DFT results

CaO₆Ru₂Sr in I4̄2m, under biaxial strain of -2.4% in the (001) plane; PBE; a-axis length 5.357 Å; unit cell dimension c 8.150 Å; density 6.046 g/cm3; ⟨d_NN⟩ 2.078 Å; shortest Sr nearest-neighbour distance 2.546 Å; distance from strontium to the furthest atom in its first coordination sphere 2.679 Å
TaP in I41md; PBEsol; a-axis length 3.310 Å; unit cell dimension c 11.29 Å; density 11.37 g/cm3; ⟨d_NN⟩ 2.512 Å; shortest Ta nearest-neighbour distance 2.512 Å; distance from tantalum to the furthest atom in its first coordination sphere 2.520 Å; vs measured: a = 3.32, c = 11.34 Å (body-centred tetragonal, non-centrosymmetric, single crystal, 300 K, x-ray diffraction), density 10.9 g/cm³ (NbAs type)
Ta₃Ti in Cmmm; PBE; a-axis length 3.318 Å; b-axis length 4.653 Å; unit cell dimension c 9.338 Å; density 13.61 g/cm3; ⟨d_NN⟩ 2.851 Å; average distance d_avg from Ta to the 8 nearest atoms 2.863 Å
L12 trinickel silicide; PBEsol; a-axis length 3.461 Å; density 8.178 g/cm3; ⟨d_NN⟩ 2.447 Å; shortest Si nearest-neighbour distance 2.447 Å; distance from silicon to the furthest atom in its first coordination sphere 2.447 Å; vs measured: a = 3.504 Å (Cu3Au type), density 7.87 g/cm³ (cubic, calculated from X-ray lattice constants)
hexagonal LiO in P63/mmc; PBEsol; a-axis length 3.125 Å; unit cell dimension c 7.558 Å; density 2.383 g/cm3; ⟨d_NN⟩ 1.787 Å; shortest O nearest-neighbour distance 1.531 Å; distance from oxygen to the furthest atom in its first coordination sphere 1.531 Å; vs measured: a = 3.183, c = 7.726 Å (diffraction), density 2.26 g/cm³
TaNb2C3 in P-3m1; PBEsol; a-axis length 3.143 Å; unit cell dimension c 7.707 Å; density 10.14 g/cm3; ⟨d_NN⟩ 2.217 Å
Ba2LaTaO6 in C2/m; PBE; a-axis length 10.61 Å; b-axis length 6.144 Å; unit cell dimension c 6.208 Å; density 6.925 g/cm3; ⟨d_NN⟩ 2.200 Å; conventional unit-cell parameter β 125.1 degrees
AlAsInP in P3m1, under biaxial strain of -0.75% in the (0001) plane; PBEsol; a-axis length 4.045 Å; unit cell dimension c 6.718 Å; density 4.320 g/cm3; ⟨d_NN⟩ 2.427 Å; shortest Al nearest-neighbour distance 2.365 Å; distance from aluminum to the furthest atom in its first coordination sphere 2.469 Å
CGeSi₂ in R3m, gallium dopant on a silicon site (GaSi) (3-fold site), 1/14 substitution; PBEsol; a-axis length 3.419 Å; unit cell dimension c 17.88 Å; mean dopant-site bond length (CN = 3) 2.182 Å; atomic volume change ΔΩ/Ω_0 2.888 %
diamond cubic Si in Fd-3m; PBEsol; a-axis length 5.435 Å; density 2.324 g/cm3; ⟨d_NN⟩ 2.354 Å; minimum pair distance r_min around Si sites 2.354 Å; vs measured: a = 5.43 Å (face-centred cubic), density 2.33 g/cm³ (cubic, 298 K)
LiHgP in R3m, Se substituting for P, under +3% of biaxial strain in the (111) plane, 25% Se; PBE; a-axis length 4.486 Å; unit cell dimension c 10.97 Å; mean dopant-site bond length (CN = 8) 2.827 Å; atomic volume change ΔΩ/Ω_0 4.269 %
AgMg in R3̄m; PBEsol; a-axis length 4.638 Å; unit cell dimension c 5.688 Å; density 6.215 g/cm3; ⟨d_NN⟩ 2.840 Å; average distance d_avg from Mg to the 8 nearest atoms 2.841 Å; vs measured: AgMg (beta', Pm-3m): density 6.07 g/cm³ (single crystal, 200 K)
rock salt lutetium monosulfide in Fm3̄m; PBEsol; a-axis length 5.307 Å; density 9.198 g/cm3; ⟨d_NN⟩ 2.654 Å; minimum atomic pair distance r_min 2.654 Å; vs measured: a = 5.35 Å (cubic)
zinc blende ZnS in F4̄3m, at p = 1.5 GPa; PBEsol; a-axis length 5.327 Å; density 4.282 g/cm3; ⟨d_NN⟩ 2.306 Å; shortest S nearest-neighbour distance 2.306 Å; distance from sulfur to the furthest atom in its first coordination sphere 2.306 Å; volumetric strain -1.793 %; vs measured: ZnS (cubic, F-43m) at ambient pressure: a = 5.41 Å (300 K), density 4.08 g/cm³
BN in F-43m; PBEsol; a-axis length 3.608 Å; density 3.510 g/cm3; ⟨d_NN⟩ 1.562 Å; shortest B nearest-neighbour distance 1.562 Å; distance from boron to the furthest atom in its first coordination sphere 1.562 Å; vs measured: a = 3.615 Å (zincblende, 298 K), density 3480 kg/m³ (cubic (β))
InN (indium(III) nitride), under biaxial strain of +2.4% in the (0001) plane; PBEsol; a-axis length 3.616 Å; unit cell dimension c 5.590 Å; density 6.759 g/cm3; ⟨d_NN⟩ 2.173 Å; shortest In nearest-neighbour distance 2.173 Å; distance from indium to the furthest atom in its first coordination sphere 2.178 Å; vs measured: unstrained InN (hexagonal, P63mc): density 6.88 g/cm³ (298 K); unstrained InN (wurtzite, P63mc): a = 3.54, c = 5.74 Å
Cd₂SeTe in P4̄m2; PBEsol; a-axis length 4.458 Å; unit cell dimension c 6.268 Å; density 5.750 g/cm3; ⟨d_NN⟩ 2.695 Å
AlN (aluminum nitride), under biaxial strain of +2% in the (0001) plane; PBEsol; a-axis length 3.175 Å; unit cell dimension c 4.920 Å; density 3.170 g/cm3; ⟨d_NN⟩ 1.909 Å; shortest Al nearest-neighbour distance 1.909 Å; distance from aluminum to the furthest atom in its first coordination sphere 1.914 Å; vs measured: unstrained AlN (2H, P63mc): a = 3.11, c = 4.98 Å; unstrained AlN (wurtzite, P63mc): density 3.3 g/cm³ (298 K)
TaNbN in P31m, C substituting for N (site 2 of 2), 1 in 9; r²SCAN; a-axis length 5.312 Å; unit cell dimension c 4.955 Å; mean dopant-site bond length (CN = 6) 2.162 Å; atomic volume change ΔΩ/Ω_0 0.411 %
TiAl (titanium aluminide) in P3̄m1; PBEsol; a-axis length 2.924 Å; unit cell dimension c 8.877 Å; density 3.781 g/cm3; ⟨d_NN⟩ 2.774 Å; vs measured: TiAl (P4/mmm): density 3833 kg/m³, or 3.833 g/cm³ (alloy with 0.5% Cr)
GaAlN2 in P3m1; PBEsol; a-axis length 3.147 Å; unit cell dimension c 10.18 Å; density 4.744 g/cm3; ⟨d_NN⟩ 1.911 Å
AsBrZn₂, isolated sheet, bilayer, one layer rotated by 180°, Br directly above Br; PBE+D3(BJ); a-axis length 4.118 Å; ⟨d_NN⟩ 2.447 Å; thickness between the outermost atoms 10.36 Å; vertical separation of the two layer centers 6.749 Å
rock salt strontium sulphide in Fm3̄m, uniaxial [111] strain of +3.6%; PBEsol; a-axis length 6.011 Å; density 3.666 g/cm3; ⟨d_NN⟩ 3.005 Å; shortest S nearest-neighbour distance 3.005 Å; distance from sulfur to the furthest atom in its first coordination sphere 3.005 Å; average transverse strain -0.976 %; vs measured: unstrained SrS (Fm-3m): a = 6.019 Å; unstrained SrS (NaCl type, Fm-3m): density 3.7 g/cm³
Se₅Ta₂ in Cmmm, at p = 0.5 GPa; PBE; a-axis length 5.155 Å; b-axis length 15.50 Å; unit cell dimension c 4.998 Å; density 6.292 g/cm3; ⟨d_NN⟩ 2.512 Å; shortest Ta nearest-neighbour distance 2.475 Å